Calculated properties

[r2SCAN+U] NaTl2CeBr6 (space group P21/c): local magnetic moment on Ce = 1.01 Bohr magnetons
[r2SCAN] Ta3Al2 (space group P4/mbm), (100) surface, 17.3 Å film: workfunction = 4.3 eV
[r2SCAN] orthorhombic lanthanum tantalate: unit-cell edge length a = 3.952 Å, unit-cell parameter b = 14.71 Å, lattice parameter c = 5.649 Å, volumetric mass density = 7.763 g/cm^3, average nearest-neighbor distance ⟨d_NN⟩ = 2.021 Å, shortest O–neighbor distance in the first coordination shell = 1.896 Å; vs experiment: a = 3.931, b = 14.793, c = 5.618 Å (diffraction, on the paper's own axes)
[PBE0] cubic Laves phase ZrCo2: formation energy = -0.2 eV per atom; vs experiment: formation enthalpy = -0.371 eV/atom (298 K, direct synthesis calorimetry)
[dielectric-dependent PBE0] amorphous P2Ti2O9 on 4H-SiC (remark: a learned potential made the glass): theoretical insulator bandgap E_g = 6.03 eV
[HSE06] Al2Cu2SeS3 (space group C2), Nd atom occupying a Cu lattice site (remark: 4f levels left out): charge-state transition level (2+/+) referenced to the VBM = 1.50 eV, charge-state transition level (2+/+) under the CBM = 1.35 eV, charge-state transition level (+/0) referenced to the VBM = 1.82 eV, charge-state transition level (+/0) under the CBM = 1.03 eV, charge-state transition level (0/-) referenced to the VBM = 2.72 eV, charge-state transition level (0/-) under the CBM = 0.13 eV
[r2SCAN] Ag2Cu2Al (space group Imm2), -1% uniaxial strain along [100]: density of electronic states g(E) within roughly 0.2 eV on either side of the Fermi level = 0.258 states/eV per atom, uniaxial normal stress (compression negative) = -0.593 GPa
[r2SCAN] Sc3P2S (space group P-3m1): atomic volume = 18 Å3/atom
[r2SCAN with HSE06 band edges] La4Al2O9 (space group P21/c), missing Al atom (v_Al), site 4e at 0.15 0.19 0.62: N_unpaired (q = +2) = 1, N_unpaired (q = +1) = 0.00, N_unpaired (q = 0) = 1, N_unpaired (q = -1) = 0.00, N_unpaired (q = -3) = 0.00
[r2SCAN+rVV10 shifted to the HSE06 gap] C13H12O6 (space group P21): static index of refraction (electronic only) = 1.68, high-frequency relative permittivity = 2.83, index of refraction n for 589 nm light = 1.71, double refraction at long wavelengths = 0.185, birefringence at 589 nm = 0.203, Abbe number V_d = 36
[vdW-DF-cx] Nb3HfO8 (space group Pmmm), -1% uniaxial strain along [100]: theoretical band gap = 0.0 eV
[r2SCAN+U] Ba6La2Co4O15 (space group Cc): formation energy = -2.5 eV per atom
[r2SCAN] TlP5 (thallium pentaphosphide) (space group Pmc21): energy above the convex hull = 0.0 meV atom⁻¹, cohesive energy (E_coh) = 3.23 eV per atom, volumetric mass density = 4.18 g/cm^3, formation energy with SOC = -0.041 eV per atom
[PBEsol+D3(BJ)] CdZnSnSe4 (space group I-4), +2% biaxial strain in the (001) plane: atomic volume = 26 Å3/atom
[HSE06] AgCuGa2Te2Se2 (space group C2), N on Te's site: charge-state transition level (0/-) referenced to the VBM = 0.04 eV, charge-state transition level (0/-) under the CBM = 1.15 eV
[r2SCAN + spin-orbit coupling] Cu2HgGeTe2S2 (space group Fmm2), hole carriers (remark: The undoped crystal's own electrons and holes change the coefficient by 10 μV/K or more up to 10²⁰ per cm³ at 300 K, up to 10²⁰ at 600 K and up to 10²¹ at 900 K, and the second set's often at heavier doping and lower temperature too. Those values, of which some even have their sign reversed, hang on the overlap, and on giving electrons and holes the same relaxation time. r2SCAN can close a real gap. HSE06 gives these bands a gap of 0.40 eV): thermopower at 600 K for a doping level of 1e+18 cm⁻³ = -19 μV K⁻¹, thermopower at 600 K for a doping level of 1e+19 cm⁻³ = -3 μV K⁻¹, thermopower at 600 K for a doping level of 1e+20 cm⁻³ = 120 μV K⁻¹, thermopower at 600 K for a doping level of 1e+21 cm⁻³ = 122 μV K⁻¹